The ionization potential of silver is 7.58 eV. The element cadmium has an ionization potential of 8.99 eV. The ionization potential of indium is 5.79 eV. The element tin has an ionization potential of 7.34 eV. The ionization potential of the antimony atom is 8.61 eV. The measured ionization potential of tellurium is 9.01 eV.